DFT results

Calculations on monoclinic Ba2BiSbO6 (m/n superlattice, m = 1, n = 1) with r2SCAN meta-GGA yield a volume of 15.7 Å³ per atom. When Ba2BiSbO6 (C2/m) is measured, the volume is 15.54 Å³/atom (diffraction).
With r2SCAN meta-GGA, we obtain for the calcium zinc germanide Ca3Zn4Ge4 in Immm, no. 71 a volume of 19.5 Å³ per atom.
With DFT (PBEsol), we obtain for Ti3V3MoW2Co3 in Imm2, no. 44 a volume of 13.3 Å³ per atom.
With DFT-LDA, we obtain for intermetallic MgScAu2 in P6_3/mmc, no. 194 a volume of 18.4 Å³ per atom.
With DFT (PBEsol), we obtain for the zinc platinum hydride ZnPtH6 in R-3, no. 148 a volume of 8.2 Å³ per atom.
With DFT (PBEsol), we obtain for YAl5As5Se in P1, no. 1 a volume of 19.2 Å³ per atom.
Calculations on KInCl4 in Pnna with r2SCAN+rVV10 yield a volume of 29.6 Å³ per atom.
Calculations on RbSrCO3F in P-6m2 (-1% biaxial strain in the (10-10) plane) with DFT (PBEsol) yield a volume of 16.1 Å³ per atom. Experiment gives unstrained RbSrCO3F (P-6m2) a volume of 16.65 Å³/atom (293 K, diffraction).
Calculations on ordered LiGaS1.5Te0.5 in C2, no. 5 with DFT (PBEsol) yield a volume of 21.8 Å³ per atom.
Calculations on C16H16NOP in P2_1, no. 4 with r2SCAN+rVV10 yield a volume of 9.6 Å³ per atom.
Calculations on intermetallic CrAu2Pd in P4/mmm, no. 123 with r2SCAN meta-GGA yield a volume of 16.2 Å³ per atom.
With r2SCAN meta-GGA, we obtain for V3CrCo12 in P4/mmm a volume of 10.9 Å³ per atom.
Calculations on the silver iron gallium telluride AgFe2GaTe4 in P1, no. 1 with PET-OMat-S (machine-learned potential) (remark: not the ground state) yield a volume of 30.0 Å³ per atom.
With r2SCAN+rVV10, we obtain for WSn3S4Se4 in Pm a volume of 24.3 Å³ per atom.
Calculations on the titanium aluminum nitride Ti2AlN in P6_3/mmc, no. 194 with CHGNet 0.3.0 (machine-learned potential) yield a volume of 13.2 Å³ per atom.
Calculations on intermetallic NbPtCu4 in F-43m, no. 216 (biaxial ε_∥ = -0.8%, (110) plane) with HSE06 hybrid DFT yield a volume of 12.9 Å³ per atom.